Computed values

LDA predicts that the (1 0 0) surface plane of CaGeMg (Pnma, no. 62) (18.5-Å-thick slab) (remark: doubtful) has a vacuum work function of 1.64 eV.

HSE06 predicts that a Ta self-interstitial in Bi$_{7}$O$_{18}$Ta$_{3}$ (P1, no. 1) has a (5+/3+) transition level above the valence band of 2.87 eV, a (5+/3+) transition level below the conduction band of 0.79 eV, a (3+/1+) transition level above the valence band of 2.91 eV and a (3+/1+) transition level below the conduction band of 0.75 eV.

BEEF-vdW gives a thin (11$\bar{2}$0)-oriented layer of FeO$_{2}$Pt (thickness t ≈ 8 Å (ordered-cell indices)) an electronic density of states near the Fermi level (within about 0.2 eV) of 0.808 states/eV per atom, a near-E$_{F}$ spin polarization of -21.93 % and a largest on-site spin moment of 3.079 μ_B.

r²SCAN predicts that YAu3O6 (C2/c) has a crystal density of 9.55 g/cc, an energy above the lowest-energy combination of other phases of -9 meV atom⁻¹ and an atomisation energy per atom of 4.26 eV/atom.

PBE0 predicts that ZnMn2O4 (I41/amd) has a cell length a of 5.699 Å and a lattice constant c of 9.310 Å. As measured, it has a = 8.077 Å (tetragonally distorted spinel).

r²SCAN predicts that Sr2Cu3Ga4Ge (P-4m2) has a V$_{zz}$(Sr) of -2.78 ×10²¹ V/m², a Sr-site field-gradient asymmetry parameter of 0.93, a magnitude of e²qQ/h at the Sr site of 20.5 MHz, a max. NQR freq. (Sr) of 3.16 MHz, a V$_{zz}$(Ge) of -7.22 ×10²¹ V/m² and a Ge-site field-gradient asymmetry parameter of 0.00.

HSE06 predicts that Sn5(BF4)F9 (P21/c) has a calculated smallest direct gap of 4.95 eV, a calculated band-gap energy (incl. SOC) of 4.90 eV and a calculated spin-orbit-corrected direct band-gap energy of 4.92 eV.

r²SCAN gives Au$_{6}$Ca$_{2}$Y (C2/m, no. 12) a PDOS(E$_{F}$) of calcium 3d orbitals per eV per atom of Ca of 0.31, a PDOS(E$_{F}$) of yttrium 4d orbitals per eV per atom of Y of 0.61 and a PDOS(E$_{F}$) of gold 5d orbitals per eV per atom of Au of 0.040.

r2SCAN with HSE06 band edges predicts that O vacancy in BaLu2O4 (Pnma) (site 4c at 0.07 0.25 0.57) (remark: further charges may be stable) has a photoluminescence linewidth at room temperature for recombination of a valence-band hole with the defect in charge state +1 of 0.55 eV.

r2SCAN+D3(BJ) gives GaS (R$\bar{3}$m, no. 166) a minimum optical phonon frequency ω$_{min}$ at the Γ point (imaginary modes negative) of 75.92 cm-1, a direction-averaged lattice contribution to the thermal conductivity at room temperature of 23.29 W/m·K, a basal-plane (⊥ c) lattice thermal conductivity at room temperature of 33.76 W/m·K and an average lattice thermal conductivity of the isotopically pure crystal at room temperature of 24.57 W/m·K. Measurements on GaS (P63/mmc) find a thermal conductivity of 10 W/(m K) (single crystal, in the basal plane, 295 K, steady-state heat flow).

optPBE-vdW gives MgWO4 (Cmcm) a minimum optical phonon frequency ω$_{min}$ at the Γ point (imaginary modes negative) of 90.68 cm-1.

HSE06 predicts that Y6Mg3O2N2Se6F2 (P-1) has a calculated energy band gap of 2.55 eV.

HSE06 gives AlCrGa$_{2}$Se$_{6}$ (C2/c, no. 15) a calculated energy band gap of 1.44 eV.

WC gives wurtzite GaN (+2% biaxial strain parallel to (10$\bar{1}$0)) (remark: without LO-TO splitting) a top zone-centre optical mode of 648 cm-1. Experiment gives unstrained GaN (P63mc) a highest zone-centre phonon of 692 cm⁻¹ (300 K, inelastic x-ray scattering).

PET-OMAD-S+D3(BJ) (machine-learned potential) predicts that Sr4P2ClBr (P2/m) (remark: without LO-TO splitting) has a top zone-centre optical mode of 271 cm-1.

r²SCAN gives Ca$_{4}$Ga$_{3}$Pd (Pmm2, no. 25) a formation energy per atom of -0.58 eV/atom.